Calculated properties

Compound, Symmetry, System, Functional, Remark, Result, experiment
vacancy-ordered double perovskite Cs2TeBr6, Fm-3m, -, r2SCAN+rVV10, -, shear modulus 8.6 GPa; Young's modulus 21.8 GPa; Poisson ratio 0.26; density 4.52 g/cm³; hydrostatic bulk modulus 15.4 GPa; universal anisotropy index 0.46, "bulk modulus = 14 GPa (powder, synchrotron X-ray diffraction to 10.3 GPa in neon)"
TlGeAsO4, P21/m, -, r2SCAN+rVV10, -, "electrons per atom (filled shells, Ge 4p) 1.0; band centre from the valence band top (filled shells, Ge 4p) -4.68 eV; electrons per atom (filled shells, As 4s) 1.3; band centre from the valence band top (filled shells, As 4s) -7.32 eV; electrons per atom (filled shells, As 4p) 1.7; band centre from the valence band top (filled shells, As 4p) -4.27 eV", -
TiPd2, "I4/mmm, No. 139", -, DFT-r2SCAN, -, highest mode slope 2.2 cm-1/GPa; highest mode Gruneisen parameter 1.80; least Gruneisen parameter of modes from 50 cm-1 1.8; bulk modulus 176 GPa, -
TaSe3, P21/m, at 300 K, r2SCAN+rVV10, -, median speed (heat carriers along the best direction) 1.6 km/s; median lifetime (heat carriers along the best direction) 19 ps, -
ordered AgInSe0.5S1.5, "C2, No. 5", "nitrogen at the sulfur position (N(S)), 2b site (0, 0.25, 0.5), under growth conditions most favorable to the defect", r2SCAN+rVV10 with HSE06 band edges, -, formation energy with Fermi level in mid gap 3.51 eV, -
Ar(111) grown on YI3(0001), -, -, r2SCAN+rVV10, -, work of separation 0.10 J/m²; shortest distance across 3.99 Å; interface dipole 0.00 eV, -
TlCuCrCl6, "C2, No. 5", -, r2SCAN+U+rVV10 shifted to the HSE06 gap, -, refractive index at long wavelengths 1.98; electronic permittivity 3.90; refractive index at 589 nm 2.13; birefringence at long wavelengths 0.113; birefringence at 589 nm 0.213; onset of direct absorption at 1 per μm 2.32 eV, -
monoclinic zirconium(IV) oxide, -, chlorine at the oxygen position (Cl(O)), DFT-HSE06, shallow levels aren't counted, lowest stable charge -1 e, -
K2AuSb, Cmcm, -, r2SCAN+rVV10, -, mean phonon frequency (K) 101 cm-1; mean phonon frequency (Au) 61 cm-1; mean phonon frequency (Sb) 106 cm-1, -
Ba6Zn2O, "P2_1/c, No. 14", -, r2SCAN+rVV10, -, volume 38.5 Å³ per atom, -
CaCu2SnS4, "I-42m, No. 121", -, DFT-r2SCAN, signs depend on the cell's orientation, Pockels coefficient (r41) 4.89 pm/V; Pockels coefficient (r63) 1.88 pm/V, -
Li3GaH6, "C2/m, No. 12", -, DFT-r2SCAN, -, density 1.904 g/cm³; β of the conventional cell 122.9 °, -
Bi2Sb2Ga2Te9, "C2/m, No. 12", -, r2SCAN+rVV10, "doubtful: the average over energy may be far from the value at the Fermi level itself, and can even change the other way", density of states within about 0.4 eV of the Fermi level 0.242 states/eV per atom, -
BaCuScSe3(100) slab, "Cmcm, No. 63", "BaCuScSe3 termination above BaCuScSe3, from the bulk band edges", DFT-r2SCAN, -, surface ionization energy 4.08 eV, -
CuZnBi(110) slab, "F-43m, No. 216", 8.7 Å thick film, DFT-r2SCAN, -, surface energy 0.39 J/m², -
La3Fe2B2N3, "I4/mmm, No. 139", -, DFT-r2SCAN, -, shear modulus 68.6 GPa; Young's modulus 177 GPa; Poisson ratio 0.29; density 6.82 g/cm³; hydrostatic bulk modulus 138 GPa; universal anisotropy index 1.3, -